V2S3Se (Pm)
functional: HSE06+D3(BJ)
volume per atom: 17 Å3/atom

A15 Mo3Os (Pm-3n)
functional: DFT-r2SCAN
rigidity modulus: 129 GPa
Young's modulus: 340 GPa

V5P2N (Pbam, no. 55)
functional: DFT (LDA)
bulk modulus B: 254 GPa

ordered Ba0.8Sr0.2O (I4/m, no. 87)
functional: DFT-PBEsol
remark: doubtful: two programs disagree under PBEsol
εs: 90

MnSeO4·5H2O (P-1)
functional: r2SCAN+U+rVV10
m*h,b: 4.5 m_e

β-MnO2
functional: LDA+U, by the generalised Bloch theorem
spin-spiral energy gain over the lowest collinear state from the generalized Bloch theorem: 1.5 meV per magnetic atom
pitch length of the magnetic spiral calculated with the generalized Bloch theorem: 12 Å

YRh4CuSn2 (R-3m, no. 166)
functional: DFT-r2SCAN
bulk modulus B: 149 GPa

GaSnNO4 (P21, no. 4)
functional: r2SCAN+rVV10
formation energy per atom: -1.6 eV atom⁻¹

rutile IrO2
functional: vdW-DF-cx
remark: without LO-TO splitting
highest optical phonon frequency at Γ: 763 cm-1
observed: highest zone-centre phonon 752 cm⁻¹ (rutile, Raman scattering)

B31 RhGe
functional: OFR2
formation energy per atom: -0.5 eV atom⁻¹
observed: formation enthalpy -110 kJ/mol (by direct synthesis calorimetry)

LaCo2Al9 (P6/mmm, no. 191)
functional: DFT-r2SCAN
average interband ε₂ between 800 and 2500 nm: 34

Hg2CdTe2S (Cmc21, no. 36), positive charge carriers (holes)
functional: r2SCAN + spin-orbit coupling
remark: The undoped crystal's own electrons and holes change the coefficient by 10 μV/K or more up to 10¹⁸ per cm³ at 300 K, up to 10¹⁹ at 600 K and up to 10²⁰ at 900 K, and the second set's often at heavier doping and lower temperature too. Those values, of which some even have their sign reversed, hang on the gap, and on giving electrons and holes the same relaxation time. r2SCAN usually makes a gap too narrow. HSE06 gives these bands a gap of 0.47 eV
thermopower at 300 K for a doping level of 1e+18 cm⁻³: 112 μV K⁻¹
thermopower at 300 K for a doping level of 1e+19 cm⁻³: 266 μV K⁻¹
thermopower at 300 K for a doping level of 1e+20 cm⁻³: 128 μV K⁻¹
thermopower at 300 K for a doping level of 1e+21 cm⁻³: 35 μV K⁻¹

Ti6MnIr5 (Cmmm, no. 65)
functional: DFT-r2SCAN
electronic density of states at the Fermi level N(EF): 0.73 per eV per atom

La5Y7 (C2/m, no. 12)
functional: DFT-r2SCAN
volume per atom: 35 Å3/atom

ordered ZnS0.2Te0.8 (Imm2, no. 44)
functional: DFT-r2SCAN
formation energy per atom: -0.6 eV atom⁻¹

NbPdTe2 (P21/c, no. 14)
functional: r2SCAN+rVV10
Te 5p electron count per atom (filled states): 4.2
band center ε_5p − EF of occupied Te states: -3.38 eV